First-principles data

HSE06 hybrid DFT gives C7H10I2N2OSe (P-1) a calculated least direct gap of 2.97 eV, a calculated band gap with spin-orbit coupling of 2.78 eV and a calculated least direct gap with spin-orbit coupling of 2.78 eV.
r2SCAN meta-GGA predicts that Ti3Ta2Mn3 (Immm) has a reflectance (450 nm) of 47 %, a reflectance (550 nm) of 51 %, a reflectance (633 nm) of 54 % and a reflectance (650 nm) of 54 %.
r2SCAN meta-GGA predicts that Hf2Fe7 (C2/m) has a mean energy of a set of vacancies of 2.63 eV.
r2SCAN meta-GGA predicts that Ba6ZnRu2O12 (C2/m) has a mean Bader basin volume (Ba) of 23.2 Å³, a mean Bader basin volume (Zn) of 8.8 Å³, a mean Bader basin volume (Ru) of 9.7 Å³ and a mean Bader basin volume (O) of 13.4 Å³.
OFR2 gives LaPtAuGa2 (P4/nmm) a calculated band gap of 0.0 eV.
MACE-MPA-0 (machine-learned potential) gives Zn3CoTe4O12 (P-1) a shear modulus (Hill average) of 35.70 GPa, a Young's modulus (Hill average) of 95.20 GPa, a highest zone-centre vibration of the computed cell of 651.5 cm⁻¹, an energy of mixing from CoTeO3 and ZnTeO3 in the Pnma structure of 2.696 meV/atom, a Poisson's ratio (Hill average) of 0.333 and a longitudinal speed of sound in a polycrystal of 4.767 km/s.
r2SCAN meta-GGA gives layered perovskite Sr2RuO4 (I4/mmm) a site moments (Ru) of 1.09 μB.
r2SCAN meta-GGA predicts that Ca3PbGa4O10 (P1) has a transverse speed of sound in a polycrystal of 3.280 km/s and an elastic Debye temperature of 470.8 K.
HSE06 hybrid DFT predicts that the (001) surface of LuPO4 (I41/a) (11.0 Å film) has a calculated smallest direct gap of 6.698 eV. In experiments on bulk LuPO4 (I41/amd), the band gap is 8.3 eV.
revPBE+D3 predicts that Sr(NO3)2 (Pa-3) has a bulk modulus of 29 GPa. When it is measured, the bulk modulus is 33.7 GPa (at 293 K).
HSE06 hybrid DFT predicts that AgScO2 (P63/mmc) has a formation energy of -2.4 eV per atom.
r2SCAN meta-GGA predicts that MgGa2S4 (C2/c) has an electron Frohlich coupling of 0.877, an electron polaron binding of 35 meV, an electron polaron mass of 0.33 m_e, a hole Frohlich coupling of 2.87, a hole polaron binding of 118 meV and a mean longitudinal polar phonon of 40 meV.